Calculated properties

r²SCAN predicts that LiNbAs2O6 (space group C2) has an energy separation ΔE to the next valence band of 0.33 eV.
r²SCAN+rVV10 gives Tl2UTe2Br2 (space group P-1) a hole effective mass m_h* at 5° to the [1−11] axis of 2.2 m_e, a m* of holes at 31° from the a-axis of 11 m_e and a hole effective mass m_h* at 22° to the [011] axis of 42 m_e.
HSE gives tetragonal Rb3(SO4)F (space group I4/mcm) a calculated direct gap E_g^dir of 7.12 eV and a calculated band gap with SOC of 7.06 eV.
r²SCAN predicts that tetragonal Pd4Cu3As (space group I4/mmm) (remark: elastically unstable) has a 11 component of the elastic stiffness tensor in Voigt notation of 269 GPa, a 12 component of the elastic stiffness tensor in Voigt notation of 86.2 GPa, a 13 component of the elastic stiffness tensor in Voigt notation of 143 GPa, a 33 component of the elastic stiffness tensor in Voigt notation of 231 GPa, a 44 component of the elastic stiffness tensor in Voigt notation of 57.6 GPa and a 66 component of the elastic stiffness tensor in Voigt notation of -4.6 GPa.
r²SCAN+rVV10 predicts that FrK2Cu3As2 (space group R-3m) has an E_form of -0.37 eV atom⁻¹.
r²SCAN gives orthorhombic HfCo5P2 (space group Immm) a resistivity–mean free path product along the worst axis of 45.1 ×10⁻¹⁶ Ω m².
r²SCAN predicts that monoclinic BaCu2(AsO4)2 (space group P21/c) has an As 4p orbital occupancy per atom of 1.2, an occupied As 4p band centre relative to the VBM of -5.43 eV, an O 2p orbital occupancy per atom of 5.1 and an occupied O 2p band centre relative to the VBM of -3.23 eV.
r²SCAN gives (NH4)2PO2NH2S (space group P-1) a r2SCAN band gap without spin-orbit coupling of 4.50 eV.
r²SCAN gives orthorhombic Rh2CuB (space group Cmcm) a temperature coefficient of resistivity at 300 K of 0.38 % per K, a resistivity ρ at T = 77 K of 1.9 micro-ohm cm, an electrical resistivity ρ at 300 K of a 8 nm wire oriented along the most favourable of the three axes of 16 micro-ohm cm, a current-weighted MFP at 300 K of 8.0 nm, a Drude momentum relaxation time at 300 K of 17 fs and an electron thermal conductivity k_e at 300 K (WF law) of 55 W m-1 K-1.
r²SCAN+rVV10 gives monoclinic PbGaBrCl2 (space group P21/m) an E_form of -1.01 eV atom⁻¹.
r²SCAN predicts that Mg4PdZn (space group I422) has a principal EFG component V_zz at the Mg site of -1.54 ×10²¹ V/m², a η of the EFG at Mg of 0.72, a Mg quadrupolar coupling magnitude of 7.41 MHz, a highest Mg NQR frequency of 2.05 MHz, a principal EFG component V_zz at the Pd site of -5.88 ×10²¹ V/m² and a η of the EFG at Pd of 0.00.
r²SCAN+rVV10 gives monoclinic Sr3Au2Bi2 (space group C2/m) a Sr-4d N(E_F) per eV per Sr atom of 0.30, an Au-5d N(E_F) per eV per Au atom of 0.056, a Bi-6s N(E_F) per eV per Bi atom of 0.029 and a Bi-6p N(E_F) per eV per Bi atom of 0.60.
r²SCAN+U predicts that CrF3 (space group P4/mbm) has a net magnetic moment μ of 0.00 μ_B/atom.
HSE predicts that K7Na3Zn4Ge4S17 (space group P-43m) has a calculated bandgap energy of 3.27 eV.
rev-vdW-DF2 predicts that rhombohedral Y2SeI2 (space group R-3m) has a V/N of 31.1 A^3/atom.
r²SCAN+rVV10 predicts that monoclinic Ba5AlAt5 (space group C2/m) has a calculated bandgap energy of 0.00 eV.
r²SCAN gives hexagonal MgAg3Zn3 (space group P63/m) a R(450 nm) of 63 %, a R(550 nm) of 65 %, a R(633 nm) of 80 % and a R(650 nm) of 82 %.
r²SCAN+rVV10 gives tetragonal Al2PbTe (space group I-42d) a lattice contribution to the thermal conductivity at 300 K, maximized over direction (Boltzmann equation, r2SCAN functional) of 8.40 W m-1 K-1.
r²SCAN+U gives monoclinic CrNbO4 (space group C2/m) an energy separation to the next valence band of the same spin of 0.03 eV.
r²SCAN predicts that α-Ga4GeO8 has a directionally averaged linear thermal expansion coefficient α_L at 1000 K of 6.6 ppm/°C and a directionally averaged linear thermal expansion coefficient α_L at 1300 K of 6.8 ppm/°C.
HSE predicts that the N-N pair (N_O–N_O) in rutile SnO2 has a spin magnetic moment in the +3 charge state of 1 Bohr magnetons, a spin magnetic moment in the +2 charge state of 2 Bohr magnetons, a spin magnetic moment in the 0 charge state of 2 Bohr magnetons, a spin magnetic moment in the -1 charge state of 1 Bohr magnetons and a spin magnetic moment in the -2 charge state of 0 Bohr magnetons.
HSE06 + SOC predicts that mobile electrons in monoclinic BaBiO3 (space group C2/m) has a (S²σ/τ)_max at T = 300 K of 6.0 ×10¹⁰ W/(m K² s), a (S²σ/τ)_max at T = 600 K of 21 ×10¹⁰ W/(m K² s) and a (S²σ/τ)_max at T = 900 K of 40 ×10¹⁰ W/(m K² s).
r²SCAN gives Na on Si(111) an areal energy density of the interface of 0.182 J/m².
r²SCAN+rVV10 and r²SCAN predicts that orthorhombic C6H12Cl2GeSe2 (space group Cmc21) has a Froehlich coupling parameter of the electron polaron of 3.43, a conduction-band polaron binding energy of 76 meV and an average energy of the polar longitudinal-optic modes of 21 meV.
r²SCAN predicts that RuRh2Au (space group P4/mmm) has a R(450 nm) of 71 %, a R(550 nm) of 76 %, a R(633 nm) of 78 % and a R(650 nm) of 79 %.
r²SCAN gives orthorhombic Sr2MnZrS5 (130) (space group Cmc21) (top layer 2 S, then S) a surface energy of 0.64 J/m².
HSE gives Cs2Cd3ZnF12 (space group R-3m) a calculated band gap in one spin channel of 6.58 eV.
HSEsol gives GaAl2N3 (space group Immm) a calculated bandgap energy of 4.03 eV. As measured, GaAl2N3 (alloy, P63mc) has a band gap of 4.87 eV (film, optical transmittance and reflectance).
r²SCAN predicts that tetragonal Zn5Al2S8 (space group I-4m2) has an effective mass of electrons of 0.25 m_e.
r²SCAN gives trigonal PbB2O3F2 (space group P31m) a NLO coefficient d_powder of 1.81 pm/V, a d_max for E(2ω) ∥ E(ω) of 2.27 pm/V and a Miller's delta of 0.160 pm/V.
r²SCAN+rVV10 gives a neutral Co-on-In antisite (7-fold site) in Co3In7 (space group Im-3m) (40-atom cell, In-rich) a formation energy E_f of 1.06 eV.
r²SCAN predicts that tetragonal Li2O (space group P42/mnm) (under biaxial strain of -3.6% in the (110) plane, other dimensions fixed) has a lowest optical-branch frequency at the BZ center (negative for an imaginary mode) of 107.9 cm⁻¹, an ε_∞ (isotropic average) of 2.812 and an orientationally averaged refractive index in the long-wavelength limit of 1.677. Experiment gives unstrained Li2O (Fm-3m) an electronic permittivity of 2.68 (infrared reflectivity) and a refractive index of 1.644 (at 589.3 nm, 293 K).